{"compound": "La3Se4", "space_group": "I-43d", "method": "HSE06+D3", "formation energy [eV/atom]": -2.35, "measured": "formation enthalpy = -1340 kJ/mol (298 K)"}
{"compound": "MgAl₁₀O₁₆", "space_group": "R3m, #160", "method": "DFT (r2SCAN)", "calculated band gap [eV]": 5.54}
{"compound": "Cd₂SnSiP₄", "space_group": "I4̄, #82", "system": "silver at the cadmium position", "method": "r2SCAN, against HSE06's band edges", "defect's acceptor level, above the valence-band top [eV]": 0.63, "defect's deepest level, from the nearer band edge [eV]": 0.63}
{"compound": "NiP2O7", "space_group": "P-1", "method": "r2SCAN+U", "energy above hull [meV/atom]": 178, "density [g/cm³]": 3.45}
{"compound": "LaTa3O9", "space_group": "Pnma", "system": "holes", "method": "HSE06 with spin–orbit coupling", "Seebeck coefficient at 300 K (doping 1e+18 per cm³) [μV/K]": 594, "Seebeck coefficient at 300 K (doping 1e+19 per cm³) [μV/K]": 397, "Seebeck coefficient at 300 K (doping 1e+20 per cm³) [μV/K]": 214, "Seebeck coefficient at 300 K (doping 1e+21 per cm³) [μV/K]": 88}
{"compound": "AgAuZn", "space_group": "P6̄m2, #187", "method": "DFT (r2SCAN)", "states at the Fermi level per eV per atom of its element (Ag 4d)": 0.043, "states at the Fermi level per eV per atom of its element (Au 5d)": 0.063, "states at the Fermi level per eV per atom of its element (Zn 3d)": 0.005}
{"compound": "MgRuGe₂", "space_group": "Cmcm, #63", "method": "DFT (r2SCAN)", "formation energy [eV/atom]": -0.27}
{"compound": "MgAs₂", "space_group": "Cmce, #64", "method": "DFT (r2SCAN)", "volume [Å³/atom]": 21.6}
{"compound": "Ba₃ZnSn₃", "space_group": "C2/m, #12", "method": "DFT (r2SCAN)", "resistivity times mean free path along worst axis [×10⁻¹⁶ Ω m²]": 325}
{"compound": "Sc3Zr", "space_group": "Pm-3m", "method": "DFT (r2SCAN)", "remark": "the magnetic order is undecided", "magnetic moment [μB/atom]": 0.00}
{"compound": "Ca₂HfO₄", "space_group": "I4/mmm, #139", "method": "vdW-DF3-opt2", "hole mass (harmonic mean over directions) [m_e]": 1.380}
{"compound": "MgNi₂O₄", "space_group": "I4₁/amd, #141", "method": "DFT (r2SCAN)", "calculated band gap [eV]": 0.00}
{"compound": "La6OsO12", "space_group": "R-3", "method": "DFT (r2SCAN)", "hole mass (in the ab plane) [m_e]": 8.8, "hole mass (along c) [m_e]": 9.2}
{"compound": "CrFe₂B₄", "space_group": "Immm, #71", "method": "DFT (r2SCAN)", "log moment slope with log volume": 2.10, "hydrostatic bulk modulus [GPa]": 242}
{"compound": "Hf₂SnPtTe₈", "space_group": "P3m1, #156", "method": "rVV10", "lowest optical phonon at the zone centre (negative if imaginary) [cm⁻¹]": 13.29}
{"compound": "La₂Pt₂SbP", "space_group": "P3m1, #156", "method": "DFT (PBEsol)", "formation energy [eV/atom]": -1.24}
{"compound": "LaZnAsO", "space_group": "R3̄m, #166", "method": "r2SCAN+rVV10", "density [g/cm³]": 6.36, "energy above competing phases [meV/atom]": 33, "cohesive energy [eV/atom]": 5.02}
{"compound": "CuNbO₃", "space_group": "C2/m, #12", "method": "r2SCAN with spin–orbit coupling", "remark": "The undoped crystal's own electrons and holes change the coefficient by 10 μV/K or more up to 10¹⁹ per cm³ at 900 K, and the second set's often at heavier doping and lower temperature too. Those values, of which some even have their sign reversed, hang on the gap, and on giving electrons and holes the same relaxation time. r2SCAN usually makes a gap too narrow. HSE06 gives these bands a gap of 2.19 eV; The holes are so heavy that they may hop rather than move in bands, which the calculation assumes", "undoped carriers of each sign (600 K) [per cm³]": 1.8e+16, "undoped carriers of each sign (900 K) [per cm³]": 1.3e+18}
{"compound": "HgC₁₂N₆H₈Br₂", "space_group": "P1̄, #2", "method": "r2SCAN with spin–orbit coupling", "remark": "The undoped crystal's own electrons and holes change the coefficient by 10 μV/K or more up to 10¹⁸ per cm³ at 900 K, and the second set's often at heavier doping and lower temperature too. Those values hang on the gap, and on giving electrons and holes the same relaxation time. r2SCAN usually makes a gap too narrow. HSE06 gives these bands a gap of 2.51 eV", "undoped Seebeck coefficient with scattering by density of states (900 K) [μV/K]": 481}
{"compound": "SnV₄O₁₂", "space_group": "C2, #5", "method": "DFT (r2SCAN)", "remark": "signs depend on the cell's orientation", "ions' part of the Pockels coefficient (r22) [pm/V]": 0.95, "ions' part of the Pockels coefficient (r43) [pm/V]": 1.82, "ions' part of the Pockels coefficient (r32) [pm/V]": 1.17, "ions' part of the Pockels coefficient (r61) [pm/V]": 0.69, "ions' part of the Pockels coefficient (r63) [pm/V]": -1.08, "ions' part of the Pockels coefficient (r12) [pm/V]": 0.09}
{"compound": "MgZnTe₂", "space_group": "P3m1, #156", "system": "holes in the valence band", "method": "HSE06 with spin–orbit coupling", "Seebeck coefficient at 600 K (doping 1e+18 per cm³) [μV/K]": 568, "Seebeck coefficient at 600 K (doping 1e+19 per cm³) [μV/K]": 374, "Seebeck coefficient at 600 K (doping 1e+20 per cm³) [μV/K]": 200, "Seebeck coefficient at 600 K (doping 1e+21 per cm³) [μV/K]": 64}
{"compound": "amorphous Al39Si35Ba26 oxide", "method": "r2SCAN+rVV10", "remark": "a learned potential made the glass", "harmonic heat capacity (100 K) [J/(g K)]": 0.222, "harmonic heat capacity (150 K) [J/(g K)]": 0.322, "harmonic heat capacity (200 K) [J/(g K)]": 0.404, "harmonic heat capacity (250 K) [J/(g K)]": 0.471, "harmonic heat capacity (300 K) [J/(g K)]": 0.525, "harmonic heat capacity (400 K) [J/(g K)]": 0.604}
{"compound": "bandylite (Cu[B(OH)₄]Cl)", "method": "hybrid DFT (HSE06)", "electronic permittivity": 2.74, "refractive index": 1.66, "birefringence": 0.072, "reflectance below the gap": 0.061, "electronic polarisability [Å³ per formula unit]": 9.36, "measured": "refractive index = 1.692 (bandylite, at 589 nm, single listed value)"}
{"compound": "Ca₂YPd₂", "space_group": "P4/mbm, #127", "method": "DFT (r2SCAN)", "mean Bader basin volume (Ca) [Å³]": 15.0, "mean Bader basin volume (Y) [Å³]": 26.4, "mean Bader basin volume (Pd) [Å³]": 33.9}
{"compound": "Sr₂ZnSbP", "space_group": "P2₁/m, #11", "system": "aluminum at the zinc position, at the chemical potential limit most favorable to the defect", "method": "r2SCAN+rVV10 with HSE06 band edges", "formation energy with Fermi level at valence band top (charge +1) [eV]": 0.36, "formation energy with Fermi level at valence band top (charge 0) [eV]": 1.06}
{"compound": "CuMnHfSe₄", "space_group": "Imma, #74", "method": "DFT (r2SCAN)", "magnetic moment [μB/atom]": 0.57}
{"compound": "K2In2Te3", "space_group": "C2/m", "system": "(131) surface", "method": "r2SCAN+rVV10", "surface energy [J/m2]": 0.33}
{"compound": "V₂CP MAX phase(101̄0) slab", "system": "terminated by P (out of V₂P) over 2 V (out of V₂P) and 2 C", "method": "DFT (r2SCAN)", "work function [eV]": 4.78}
{"compound": "Zn₂BeO₃", "space_group": "Imm2, #44", "system": "holes in the valence band", "method": "r2SCAN with spin–orbit coupling", "highest power factor over relaxation time (300 K) [×10¹⁰ W/(m K² s)]": 10, "highest power factor over relaxation time (600 K) [×10¹⁰ W/(m K² s)]": 25, "highest power factor over relaxation time (900 K) [×10¹⁰ W/(m K² s)]": 43}
{"compound": "C14 TiCr2", "space_group": "P63/mmc", "method": "vdW-DF3-opt2", "bulk modulus [GPa]": 208, "measured": "bulk modulus = 159 GPa (C14)"}
{"compound": "Fe₂O(SO₄)₂", "space_group": "C2/m, #12", "method": "r2SCAN+U", "largest atomic moment [μB]": 3.98, "magnetisation [T]": 0.00, "lead of parallel spins over the best other order [meV per magnetic atom]": -151}
{"compound": "K2CdSbH", "space_group": "P21/m", "method": "r2SCAN+rVV10", "mean Bader charge (K) [e]": 0.76, "mean Bader charge (Cd) [e]": 0.29, "mean Bader charge (Sb) [e]": -1.23, "mean Bader charge (H) [e]": -0.58}